Calculated properties

| Crystal | Space group | Case | Functional | Remark | Result | observed |
|---|---|---|---|---|---|---|
| MgZnSe2 | Pmc21 | Li on Zn's site, in the growth that favours it most | r²SCAN+rVV10 with HSE06 band edges | further charges may be stable | defect formation energy E^f for a mid-gap Fermi level 0.07 eV | - |
| cubic Al20V2Pr | No. 227 | (111) surface plane, Pr-terminated, with 3 Al beneath | DFT (r2SCAN) | - | WF 3.7 eV | - |
| triclinic CrSn2V3P6O24 | No. 1 | - | r²SCAN+U | - | electron effective mass for density of states calculations 13 m0; CB effective density of states at room temperature 1.2e+21 per cm³; E(next same-spin CB) − E(lowest CB) 0.00 eV; ΔE from CBM to opposite-spin CBM 0.98 eV; hole mass 37 m0; density of states effective mass of holes 12 m0 | - |
| orthorhombic IrTi2Hf | No. 71 | - | DFT (r2SCAN) | - | Drude plasma energy ħΩ_p 3.84 eV; Fermi velocity v_F (rms) 3.70 ×10⁵ m/s; ρλ 13.4 ×10⁻¹⁶ Ω m²; minimum unscreened plasma frequency 2.63 eV; maximum plasma frequency 5.02 eV; ρ_0λ along the best axis 7.68 ×10⁻¹⁶ Ω m² | - |
| Au2Zn2Ga | Pmmn | - | DFT (r2SCAN) | - | gold 5d density of states at the Fermi energy per eV per gold atom 0.073; zinc 3d density of states at the Fermi energy per eV per zinc atom 0.007; gallium 4s density of states at the Fermi energy per eV per gallium atom 0.094; gallium 4p density of states at the Fermi energy per eV per gallium atom 0.47 | - |
| monoclinic Sn2Na2S3 | No. 8 | - | r²SCAN+rVV10 | - | shear modulus G 16.0 GPa; modulus of elasticity in tension 39.7 GPa; Poisson's ratio ν 0.24; theoretical density 3.56 g/cc; inverse volume compressibility 24.8 GPa; universal anisotropy 0.56 | - |
| hexagonal KRbTe2 | No. 189 | - | r²SCAN+rVV10 | - | magnetic moment per atom 0.0 μB per atom | - |
| HgCdTe2 | R3m | at 300 K | r²SCAN+rVV10 | - | lattice heat conductivity 1.1 W/mK; isotopically pure κ_ph 1.1 W/mK; lattice thermal conductivity at a crystallite size of 100 nm 0.78 W/mK; lattice thermal diffusivity α_L 0.94 mm²/s; volumetric heat capacity at constant volume 1.17 MJ/(m³ K); heat-capacity-weighted mean anharmonic linewidth relative to frequency (%) 5.6 | - |
| KCuS | Pnma | K vacancy | r²SCAN+rVV10 with HSE06 band edges | further charges may be stable | transition level ε(-1/0) measured from the VBM 0.97 eV; transition level ε(-1/0) measured down from the CBM 1.97 eV | - |
| RbTmO2 | R-3m | V on Tm's site | DD-RSH-CAM | 4f levels left out | transition level ε(+1/+2) measured from the VBM 1.68 eV; transition level ε(+1/+2) measured down from the CBM 5.12 eV; transition level ε(-1/0) measured from the VBM 5.13 eV | - |
| tetragonal InAgSe2 | - | - | hybrid DFT (HSE06) | - | mean atomic volume 28 Å^3/atom | volume = 27.00 Å³/atom (diffraction) |
| fcc Pd(110)/hexagonal GaN(11-20), coincidence cell 2 | - | - | r²SCAN+rVV10 | this method failed a lab check: work of separation | work of interfacial separation 2.30 J m-2 | - |